Formula; Space group; Case; Theory; Remark; Result; experiment
Sc2Sr3O6; No. 139; -; r2SCAN meta-GGA; -; "Raman shift of the strongest line 681 cm⁻¹; integrated intensity of the strongest Raman line as a percentage of the total 25; Raman efficiency of the strongest peak 87 ×10⁻⁹ per cm per sr; spectrally integrated Raman efficiency (all bands) 350 ×10⁻⁹ per cm per sr; Tr(ε_∞)/3 3.74"; -
Mn2Ga2Se5; P-3m1; -; r2SCAN+rVV10; -; "rms vibrational amplitude of manganese along a single axis at T = 298 K 0.138 angstrom; rms vibrational amplitude of selenium along a single axis at T = 298 K 0.115 angstrom"; -
AsP; No. 166; temp. 300 K; r2SCAN+rVV10; "metallic, and in good metals electrons carry most of the heat; the lattice part leaves out scattering by electrons, so may be too high"; "phonon thermal conductivity (κ_ph) 21 W/(m·K); lattice thermal conductivity κ_l in the absence of isotopic disorder 21 W/(m·K); lattice thermal conductivity including grain-boundary scattering (100 nm grains) 13 W/(m·K); phonon thermal diffusivity D_ph 11 mm²/s; volumetric heat capacity at constant volume 1.84 MJ/(m³ K); specific-heat-weighted anharmonic phonon linewidth in percent of frequency 0.60"; -
AlW5; No. 12; -; PET-OMat-S (machine-learned potential); without LO-TO splitting; ω_max(Γ) 314 cm⁻¹; -
Sn2Pd8Hf; No. 12; 119Sn Mössbauer spectrum; r2SCAN meta-GGA; -; "isomer shift at Sn nuclei (CaSnO3 or SnO2 standard) 1.61 mm/s; Sn quadrupole splitting -0.91 mm/s; principal EFG component V_zz at the Sn site 9.88 ×10²¹ V/m²; EFG asymmetry (Sn) 0.84"; -
Al2CuZnPd4; No. 65; -; DFT (PBEsol); -; cell volume per atom 14 Å³/atom; -
CeNiRu2B2; Cmmm; -; r2SCAN meta-GGA; -; "principal EFG component V_zz at the Ni site -0.40 ×10²¹ V/m²; EFG asymmetry (Ni) 0.65; absolute value of the nuclear quadrupole coupling constant of nickel 1.55 MHz; highest zero-field quadrupole resonance frequency of the Ni nuclei 0.829 MHz; principal EFG component V_zz at the Ru site 6.99 ×10²¹ V/m²; EFG asymmetry (Ru) 0.82"; -
AgAu2PS4; I222; -; r2SCAN+rVV10 shifted to the HSE06 gap; -; "a-axis refractive index at 589 nm 2.88; refractive index along the b axis at 589 nm 2.97; refractive index n in the crystallographic c direction at λ = 589 nm 2.67"; -
Bi2InNa3; No. 14; -; r2SCAN+rVV10; -; heat of formation -0.4 eV/atom; -
α-hydrogen iodate; -; hole transport; r2SCAN+SOC; -; "Seebeck coefficient at 300 K and a carrier concentration of 1e+18 cm⁻³ 683 μV/K; Seebeck coefficient at 300 K and a carrier concentration of 1e+19 cm⁻³ 485 μV/K; Seebeck coefficient at 300 K and a carrier concentration of 1e+20 cm⁻³ 292 μV/K; Seebeck coefficient at 300 K and a carrier concentration of 1e+21 cm⁻³ 121 μV/K"; -
AuRh3Mg4; No. 166; -; r2SCAN meta-GGA; -; "ω_p 5.52 eV; rms band velocity at the Fermi level 6.80 ×10⁵ m/s; ρ_0 × λ 11.9 ×10⁻¹⁶ Ω m²; plasma frequency along the direction where it is lowest 5.40 eV; max. plasma freq. 5.58 eV; best-axis ρλ 11.9 ×10⁻¹⁶ Ω m²"; -
AuIn2(111)/HfS2 monolayer; -; -; r2SCAN+rVV10; -; "unrelaxed W_sep 0.527 J/m^2; interlayer distance 2.61 angstrom; WF of the contact 4.20 eV; vacuum level (VL) shift due to the added sheet 0.886 eV"; -
CuPd3Ti2; No. 99; -; r2SCAN meta-GGA; -; interband ε_2 averaged over 800–2500 nm 21; -
GeNb2O6; No. 15; hole transport; HSE06+SOC; -; "Seebeck coefficient at 900 K and a carrier concentration of 1e+18 cm⁻³ 732 μV/K; Seebeck coefficient at 900 K and a carrier concentration of 1e+19 cm⁻³ 533 μV/K; Seebeck coefficient at 900 K and a carrier concentration of 1e+20 cm⁻³ 336 μV/K; Seebeck coefficient at 900 K and a carrier concentration of 1e+21 cm⁻³ 143 μV/K"; -
Zn2BeSe3; No. 44; using the BeZn2S3 cell parameters; r2SCAN meta-GGA; -; "lowest optical-branch frequency at the BZ center (negative for an imaginary mode) 59.04 cm⁻¹; mean electronic dielectric constant ε_∞ 6.223; directionally averaged long-wavelength refractive index 2.495"; unstrained Zn2BeSe3 (alloy, F-43m): refractive index 2.4187 (ellipsometry in the visible)
TiMn5Ca6O18; No. 14; -; r2SCAN+U; -; cell volume per atom 10 Å³/atom; -
RbCs2O; No. 12; -; HSE06 hybrid DFT; -; calculated electronic band gap 0.0 eV; -
InSmBa2Se5; No. 36; -; r2SCAN+rVV10 and r2SCAN; -; "elastic modulus c44 19.6 GPa; elastic modulus c55 34.2 GPa; elastic modulus c66 25.3 GPa"; -
LaAs5; No. 11; -; r2SCAN meta-GGA; -; "energy above hull (E_hull) 27 meV per atom; cohesive energy 3.64 eV/atom; D_calc 5.69 g/cm3"; -
FeTa8; No. 139; (100) face, 3 Ta termination above Ta2Fe; r2SCAN meta-GGA; -; E_surf 2.8 J/m^2; -
BeLiN; No. 14; -; r2SCAN meta-GGA; -; "conduction-band effective mass at 4° from the c axis 0.40 m₀; electron eff. mass (4° off the (100) normal) 0.68 m₀; m_e*[010] 0.85 m₀"; -
Cd2TeI3; P21/c; -; r2SCAN+D4; -; cell volume per atom 39 Å³/atom; -
YB2C; No. 135; -; r2SCAN meta-GGA; -; Fermi-level density of states 0.12 per eV per atom; -
InZn2SbO6; No. 146; -; r2SCAN meta-GGA; -; "max. longitudinal piezo coefficient e 0.90 C m⁻²; maximum longitudinal piezoelectric strain coefficient 4.5 pC/N; maximum shear piezoelectric coefficient d 7.5 pC/N; absolute hydrostatic piezoelectric constant d_h 4.0 pC/N; maximum longitudinal piezoelectric voltage coefficient 34.7 mV m/N; (k_t²)_max 2.1 %"; -